{"compound": "HgS4Zn3", "space_group": "Pm", "system": "Se-for-S substitution (site 3 of 4), site fraction 1/16", "method": "r2SCAN+D4", "computed maximum bandgap in the neighbourhood of the Fermi energy [eV]": 1.584, "computed gap between the highest occupied and lowest unoccupied levels [eV]": 1.584}
{"compound": "Si2CN4", "space_group": "Aea2", "method": "B1WC", "computed maximum bandgap in the neighbourhood of the Fermi energy [eV]": 5.689, "computed gap between the highest occupied and lowest unoccupied levels [eV]": 5.689}
{"compound": "Ga5InP6", "space_group": "P2", "system": "neutral Ga-site vacancy (site 3 of 3), 24-atom simulation cell", "method": "SCAN+rVV10", "computed maximum bandgap in the neighbourhood of the Fermi energy [eV]": 1.356, "computed gap between the highest occupied and lowest unoccupied levels [eV]": 0.000}
{"compound": "ZnMoO4", "space_group": "P2/c", "system": "In substituting for Zn, 1 in 4", "method": "DFT-HSE06", "computed maximum bandgap in the neighbourhood of the Fermi energy [eV]": 3.325, "computed gap between the highest occupied and lowest unoccupied levels [eV]": 0.000, "experiment": "ZnMoO4 (P2/c): optical gap 3.17 eV (at an unstated temperature, by optical absorption, on a powder of microcrystals)"}
{"compound": "H6LuNaRu", "space_group": "F-43m", "system": "Sc-for-Lu substitution, site fraction 1/4", "method": "LDA (VWN)", "computed maximum bandgap in the neighbourhood of the Fermi energy [eV]": 2.454, "computed gap between the highest occupied and lowest unoccupied levels [eV]": 2.454}
{"compound": "AlCl6In", "system": "atomically thin sheet", "method": "DFT-HSE06", "computed maximum bandgap in the neighbourhood of the Fermi energy [eV]": 5.399, "computed gap between the highest occupied and lowest unoccupied levels [eV]": 5.399}
{"compound": "BeS2Zn", "space_group": "I-42d", "system": "neutral S-site vacancy, 32-atom simulation cell", "method": "DFT (LDA)", "computed maximum bandgap in the neighbourhood of the Fermi energy [eV]": 2.075, "computed gap between the highest occupied and lowest unoccupied levels [eV]": 2.075}
{"compound": "Cu2S2SiTe2Zn", "space_group": "C2", "system": "As-for-S substitution, site fraction 1/8", "method": "r2SCAN+D3(BJ)", "computed maximum bandgap in the neighbourhood of the Fermi energy [eV]": 0.786, "computed gap between the highest occupied and lowest unoccupied levels [eV]": 0.000}
{"compound": "AsCa2MgP", "space_group": "Cmc21", "method": "DFT-PBEsol", "computed maximum bandgap in the neighbourhood of the Fermi energy [eV]": 1.237, "computed gap between the highest occupied and lowest unoccupied levels [eV]": 1.237}
{"compound": "triclinic CuWO4", "space_group": "P-1", "method": "Hartree-Fock", "remark": "not the ground state", "computed maximum bandgap in the neighbourhood of the Fermi energy [eV]": 13.43, "computed gap between the highest occupied and lowest unoccupied levels [eV]": 13.43, "experiment": "band gap 2.25 eV"}